DFT results

vdW-DF2 predicts that corundum-type rhodium sesquioxide has a calculated minimum vertical gap between the valence and conduction bands of 0.82 eV. Experimentally, Rh2O3 (III, Pbca) has a band gap of 1.2 eV.

HSE predicts that Li3 Na1 Se4 Ti1 (space group P4̄3m) has a calculated minimum vertical gap between the valence and conduction bands of 3.40 eV and a calculated band gap including spin-orbit coupling of 3.14 eV.

HSE gives C11H8FN3O (space group Pc) a calculated minimum vertical gap between the valence and conduction bands of 3.22 eV and a calculated band gap including spin-orbit coupling of 3.03 eV.

HSE gives Al1 In1 Te4 Zn1 (space group I4̄) a calculated minimum vertical gap between the valence and conduction bands of 2.17 eV, a calculated band gap including spin-orbit coupling of 1.62 eV and a calculated spin-orbit-corrected direct band-gap energy of 1.87 eV.

HSE predicts that Ac1 Cs1 F6 Mg1 (space group Imma) has a calculated minimum vertical gap between the valence and conduction bands of 8.30 eV, a calculated band gap including spin-orbit coupling of 8.22 eV and a calculated spin-orbit-corrected direct band-gap energy of 8.22 eV.

HSE gives LiGe3SbTe5 (space group Cm) a calculated minimum vertical gap between the valence and conduction bands of 1.00 eV and a calculated band gap including spin-orbit coupling of 0.62 eV.

HSE gives Ag2 Ca1 S4 Sn1 (space group I222) a calculated minimum vertical gap between the valence and conduction bands of 2.06 eV, a calculated band gap including spin-orbit coupling of 1.25 eV and a calculated spin-orbit-corrected direct band-gap energy of 2.06 eV.

HSE gives Bi2 O6 Zn1 (space group P4₂/mnm) a calculated minimum vertical gap between the valence and conduction bands of 0.79 eV, a calculated band gap including spin-orbit coupling of 0.79 eV, a crystal density of 8.43 g/cc and an energy relative to competing phases of 99 meV atom⁻¹. In the lab, it shows a band gap of 1.7 eV (powder, optical band gap) and a band gap of 1.8 eV (approximate, n-type conductor).

r2SCAN+rVV10 predicts that As1 Se3 Sn1 Tl1 (space group P2₁/m) has a calculated minimum vertical gap between the valence and conduction bands of 0.42 eV and a calculated band gap including spin-orbit coupling of 0.12 eV.

r2SCAN+U gives Ca4 O9 U2 (space group P3̄c1) a calculated minimum vertical gap between the valence and conduction bands of 2.21 eV and a calculated band gap including spin-orbit coupling of 2.03 eV.

HSE predicts that Ba1 Cd1 F1 Sb1 (space group P4/nmm) has a calculated minimum vertical gap between the valence and conduction bands of 0.87 eV, a calculated band gap including spin-orbit coupling of 0.64 eV and a calculated spin-orbit-corrected direct band-gap energy of 0.64 eV.

HSE gives C₇H₁₀ClN₃O₃S (space group P1̄) a calculated minimum vertical gap between the valence and conduction bands of 4.89 eV and a calculated band gap including spin-orbit coupling of 4.75 eV.

HSE gives KMgP (space group P63/mmc) a calculated minimum vertical gap between the valence and conduction bands of 1.79 eV.

HSE gives 10H-silicon carbide (space group P3m1) a calculated minimum vertical gap between the valence and conduction bands of 4.12 eV and a calculated band gap including spin-orbit coupling of 2.90 eV. When SiC (4H, P63mc) is measured, the band gap is 3.23 eV (approximate). When SiC (cubic, F-43m) is measured, the smallest direct gap is 6.0 eV (300 K).

HSE predicts that orthorhombic zinc metasilicate pyroxene has a calculated minimum vertical gap between the valence and conduction bands of 5.54 eV and a calculated band gap including spin-orbit coupling of 5.54 eV.

HSE gives Ac2 F8 Ge1 (space group C2) a calculated minimum vertical gap between the valence and conduction bands of 6.23 eV, a calculated band gap including spin-orbit coupling of 5.82 eV and a calculated spin-orbit-corrected direct band-gap energy of 6.21 eV.

HSE gives Ca6 N5 Ru1 (space group Cmcm) a calculated minimum vertical gap between the valence and conduction bands of 1.50 eV.

HSE gives UO2(OH)2 (space group Pbca) a calculated minimum vertical gap between the valence and conduction bands of 4.74 eV, a calculated band gap including spin-orbit coupling of 4.26 eV and a calculated spin-orbit-corrected direct band-gap energy of 4.32 eV.

r2SCAN+U predicts that B2 Fe1 Ge1 O6 (space group P1̄) has a calculated minimum vertical gap between the valence and conduction bands of 3.31 eV.

HSE predicts that C₂₀H₁₄ClNO₄ (space group P1̄) has a calculated minimum vertical gap between the valence and conduction bands of 3.41 eV and a calculated band gap including spin-orbit coupling of 3.37 eV.

HSE predicts that aluminum tetraoxycarbide (space group Cmc2₁) has a calculated minimum vertical gap between the valence and conduction bands of 5.31 eV and a calculated band gap including spin-orbit coupling of 5.18 eV.

HSE predicts that Cu1 Sc1 Te5 Y2 (space group Cmc2₁) has a calculated minimum vertical gap between the valence and conduction bands of 0.53 eV, a calculated band gap including spin-orbit coupling of 0.43 eV and a calculated spin-orbit-corrected direct band-gap energy of 0.43 eV.

GW (G0W0@r2SCAN) predicts that silver niobium oxide (space group Cmcm) has a calculated minimum vertical gap between the valence and conduction bands of 2.43 eV, a Z factor at the valence band edge of 0.74, a spectral weight of the quasiparticle peak at the CBM of 0.78, a calculated band gap including spin-orbit coupling of 2.37 eV and a calculated spin-orbit-corrected direct band-gap energy of 2.37 eV. As measured, AgNbO3 (Pbcm) has a band gap of 2.8 eV (polycrystal, UV-vis absorption). As measured, AgNbO3 (phase not stated) has a band gap of 2.8 eV (approximate).

HSE predicts that C₂H₃AgN₆O₂ (space group P2₁/c) has a calculated minimum vertical gap between the valence and conduction bands of 3.82 eV and a calculated band gap including spin-orbit coupling of 3.76 eV.

HSE gives Ag1 Cs1 S1 Se2 Zr1 (space group P2₁/m) a calculated minimum vertical gap between the valence and conduction bands of 1.74 eV and a calculated band gap including spin-orbit coupling of 1.60 eV.

r²SCAN gives At1 Gd3 S8 Si2 (space group C2/c) a calculated minimum vertical gap between the valence and conduction bands of 2.13 eV and a calculated band gap including spin-orbit coupling of 1.59 eV.

HSE gives chalcopyrite CuBS₂ a calculated minimum vertical gap between the valence and conduction bands of 2.74 eV, a crystal density of 4.06 g/cc and an energy relative to competing phases of -47 meV atom⁻¹. Experimentally, it has a band gap of 3.61 eV (powder, UV-Vis diffuse reflectance).

HSE gives magnesium orthovanadate (space group Cmce) a calculated minimum vertical gap between the valence and conduction bands of 4.98 eV and a calculated band gap including spin-orbit coupling of 4.96 eV. In the lab, Mg3V2O8 (Cmce) shows an optical gap of 3.85 eV (fundamental absorption boundary, optical absorption).

HSE gives Ba1 S2 Sn1 (space group P2₁/c) a calculated minimum vertical gap between the valence and conduction bands of 2.36 eV, a crystal density of 4.48 g/cc and an energy relative to competing phases of -21 meV atom⁻¹. Experiment gives it a band gap of 2.4 eV (monoclinic) and a density of 4.6298 g/cm³ (monoclinic, from X-ray cell).

HSE gives Cl8 Li2 Np1 Sc1 (space group P2/m) a calculated minimum vertical gap between the valence and conduction bands of 2.69 eV.

HSE predicts that sulvanite-type copper tantalum telluride has a calculated minimum vertical gap between the valence and conduction bands of 2.32 eV, a crystal density of 6.69 g/cc and an energy relative to competing phases of -100 meV atom⁻¹.

HSE predicts that Ca2 F7 Sc1 (space group P2₁/c) has a calculated minimum vertical gap between the valence and conduction bands of 9.09 eV and a calculated band gap including spin-orbit coupling of 9.05 eV.